formula & space group & case & theory & result & observed \\
\hline
Ru$_{2}$B$_{3}$ & P6$_{3}$/mmc & at 10 GPa & r2SCAN-L & density of states within about 0.2 eV of the Fermi level 0.199 states/eV per atom & - \\
TiV3O8 & P1 & at 600 K & r2SCAN+U & cubic forces at classical thermal displacements percent of harmonic 22; four phonon percent of heat carrying phonons scattering 8; tunnelling percent of conductivity 19 & - \\
ZrMo6O20 & P-1 & - & r2SCAN, of the electrons alone, at long wavelengths & refractive index 2.170; birefringence 0.166 & - \\
InSe(0001) (P$\bar{6}$m2) on a Dy$_{2}$O$_{2}$Te(102) (I4/mmm) substrate & - & - & r2SCAN+rVV10 & work of separation 0.38 J/m²; shortest distance across 3.28 Å; interface dipole 0.57 eV & - \\
Sr6STeSe4 & C2/m & - & DFT (PBEsol) & lowest optical phonon at the zone centre (negative if imaginary) 78.44 cm⁻¹; mean electronic relative permittivity 5.478; long-wavelength refractive index (mean over directions) 2.341 & - \\
PuNi & Cmcm & - & r2SCAN meta-GGA & permittivity at 633 nm (ε1) -1.1; permittivity at 633 nm (ε2) 24 & - \\
zinc-blende BeS & F-43m & on the r2SCAN structure & QSGW & calculated band gap 5.40 eV & band gap = 5.5 eV \\
TiNbTe4 & C2/m & - & r2SCAN+rVV10 & states at Fermi level with spin-orbit coupling 0.59 per eV per atom & - \\
C$_{2}$H$_{7}$N$_{3}$O$_{2}$ & P$\bar{1}$ & at 2 GPa & r2SCAN+D4 & volume 7.2 Å³ per atom & C2H7N3O2 (P-1) at ambient pressure: volume = 7.98 Å³/atom (293 K, diffraction) \\
TaRuAs & F$\bar{4}$3m & -1.5% biaxial strain in the (111) plane & r2SCAN meta-GGA & volume 17.2 Å³ per atom & - \\
RbLiPuTe$_{3}$ & Cmcm & - & r2SCAN+rVV10 & electron effective mass 3.80 electron masses & - \\
HfSnGe$_{2}$O$_{8}$ & Imm2 & - & HSE12s+SOC & calculated widest gap near the Fermi level 3.901 eV; calculated gap between filled and empty levels 3.901 eV & - \\